First-principles data

Crystal; Symmetry; Method; Result; observed
hexagonal WRu3; P-6m2; r2SCAN; "unscreened plasma energy ħω_pl 7.0 eV; RMS Fermi speed 0.51 ×10⁶ m/s; electron–phonon coupling-weighted log-average phonon energy ħω_log 18 meV; coupling-weighted RMS phonon energy 20 meV; product λ⟨ω²⟩ of electron-phonon coupling strength and mean-square phonon energy 320 meV²; median phonon energy weighted by α²F(ω)/ω 19 meV"; -
tetragonal Y5GaSe4; I4/m; r2SCAN; "plasma frequency along the a axis 3.6 eV; c-axis plasma frequency 4.2 eV"; -
SrPd2Ga5; Immm; r2SCAN; "unscreened plasma energy ħω_pl 5.2 eV; RMS Fermi speed 0.87 ×10⁶ m/s; total DOS at the Fermi level (both spins) 0.26 per eV per atom; electron–phonon mass-enhancement parameter λ 0.53; transport EPC parameter 0.54; phonon energy at which the cumulative transport electron-phonon coupling reaches half its total 8.5 meV"; -
monoclinic La5Ru2; C2/c; r2SCAN; "unscreened plasma energy ħω_pl 2.0 eV; RMS Fermi speed 0.22 ×10⁶ m/s; electron–phonon coupling-weighted log-average phonon energy ħω_log 7.3 meV; coupling-weighted RMS phonon energy 8.5 meV; product λ⟨ω²⟩ of electron-phonon coupling strength and mean-square phonon energy 63 meV²; median phonon energy weighted by α²F(ω)/ω 7.4 meV"; -
rhombohedral MgZr2; R-3m; r2SCAN; "unscreened plasma energy ħω_pl 3.5 eV; RMS Fermi speed 0.50 ×10⁶ m/s; total DOS at the Fermi level (both spins) 0.44 per eV per atom; electron–phonon mass-enhancement parameter λ 0.54; transport EPC parameter 0.62; phonon energy at which the cumulative transport electron-phonon coupling reaches half its total 10 meV"; -
orthorhombic YGe2; Cmmm; r2SCAN; "unscreened plasma energy ħω_pl 3.6 eV; RMS Fermi speed 0.63 ×10⁶ m/s; electron–phonon coupling-weighted log-average phonon energy ħω_log 9.9 meV; coupling-weighted RMS phonon energy 13 meV; product λ⟨ω²⟩ of electron-phonon coupling strength and mean-square phonon energy 110 meV²; median phonon energy weighted by α²F(ω)/ω 10 meV"; -
tetragonal CaGaN; P4/nmm; r2SCAN; "unscreened plasma energy ħω_pl 4.2 eV; RMS Fermi speed 0.88 ×10⁶ m/s; total DOS at the Fermi level (both spins) 0.14 per eV per atom; electron–phonon mass-enhancement parameter λ 0.29; transport EPC parameter 0.23; phonon energy at which the cumulative transport electron-phonon coupling reaches half its total 14 meV"; -
tetragonal BaIrGe3; I4mm; PBEsol + SOC; "plasma frequency along the a axis 3.5 eV; c-axis plasma frequency 4.3 eV"; -
C40 TaSi2; P6422; r2SCAN; "plasma frequency along the a axis 3.4 eV; c-axis plasma frequency 4.2 eV"; plasma energy 3.45 eV (optical), plasma energy 2.6 eV (Drude fit to optical constants)
cubic Sr3Ir4Ga4; I-43m; r2SCAN; "unscreened plasma energy ħω_pl 2.3 eV; RMS Fermi speed 0.32 ×10⁶ m/s; total DOS at the Fermi level (both spins) 0.43 per eV per atom; electron–phonon mass-enhancement parameter λ 0.35; transport EPC parameter 0.35; phonon energy at which the cumulative transport electron-phonon coupling reaches half its total 12 meV"; -
hexagonal Ho2RhSi3; P6_3/mmc; r2SCAN; "unscreened plasma energy ħω_pl 2.9 eV; RMS Fermi speed 0.50 ×10⁶ m/s; total DOS at the Fermi level (both spins) 0.23 per eV per atom; electron–phonon mass-enhancement parameter λ 0.25; transport EPC parameter 0.25; phonon energy at which the cumulative transport electron-phonon coupling reaches half its total 19 meV"; -
hexagonal Zr5Al3C; P6_3/mcm; r2SCAN; "unscreened plasma energy ħω_pl 3.5 eV; RMS Fermi speed 0.36 ×10⁶ m/s; electron–phonon coupling-weighted log-average phonon energy ħω_log 7.4 meV; coupling-weighted RMS phonon energy 15 meV; product λ⟨ω²⟩ of electron-phonon coupling strength and mean-square phonon energy 280 meV²; median phonon energy weighted by α²F(ω)/ω 5.8 meV"; -
tetragonal WSi; P4/nmm; r2SCAN; "unscreened plasma energy ħω_pl 3.4 eV; RMS Fermi speed 0.60 ×10⁶ m/s; total DOS at the Fermi level (both spins) 0.17 per eV per atom; electron–phonon mass-enhancement parameter λ 0.16; transport EPC parameter 0.16; phonon energy at which the cumulative transport electron-phonon coupling reaches half its total 21 meV"; -
Y3Si5; Fdd2; r2SCAN; "unscreened plasma energy ħω_pl 2.6 eV; RMS Fermi speed 0.35 ×10⁶ m/s; total DOS at the Fermi level (both spins) 0.41 per eV per atom; electron–phonon mass-enhancement parameter λ 0.47; transport EPC parameter 0.47; phonon energy at which the cumulative transport electron-phonon coupling reaches half its total 22 meV"; -
HfSiSe; P4/nmm; PBEsol + SOC; "plasma frequency along the a axis 2.8 eV; c-axis plasma frequency 1.7 eV"; -
cubic neptunium monophosphide; Fm-3m; PBEsol; "plasma frequency of the majority-spin carriers 1.5 eV; majority-spin density of states at the Fermi level 4.22 per eV per atom; EPC constant λ (majority spin) 0.39; λ_tr (majority spin) 0.35; minority-spin plasma energy 2.8 eV; minority-spin electronic density of states N_↓(E_F) 0.20 per eV per atom"; -
monoclinic Ti4CN3; P2/c; PBEsol; "unscreened plasma energy ħω_pl 5.5 eV; RMS Fermi speed 0.55 ×10⁶ m/s; electron–phonon coupling-weighted log-average phonon energy ħω_log 41 meV; coupling-weighted RMS phonon energy 49 meV; product λ⟨ω²⟩ of electron-phonon coupling strength and mean-square phonon energy 1200 meV²; median phonon energy weighted by α²F(ω)/ω 39 meV"; -
tetragonal Pt5TlSi; P4/mmm; r2SCAN; "plasma frequency along the a axis 4.9 eV; c-axis plasma frequency 4.0 eV"; -
inverse perovskite Lu3InN; -; r2SCAN; "unscreened plasma energy ħω_pl 3.4 eV; RMS Fermi speed 0.49 ×10⁶ m/s; total DOS at the Fermi level (both spins) 0.37 per eV per atom; electron–phonon mass-enhancement parameter λ 0.22; transport EPC parameter 0.24; phonon energy at which the cumulative transport electron-phonon coupling reaches half its total 15 meV"; -
NiAs-type titanium arsenide; -; r2SCAN; "unscreened plasma energy ħω_pl 3.5 eV; RMS Fermi speed 0.32 ×10⁶ m/s; electron–phonon coupling-weighted log-average phonon energy ħω_log 22 meV; coupling-weighted RMS phonon energy 25 meV; product λ⟨ω²⟩ of electron-phonon coupling strength and mean-square phonon energy 200 meV²; median phonon energy weighted by α²F(ω)/ω 23 meV"; -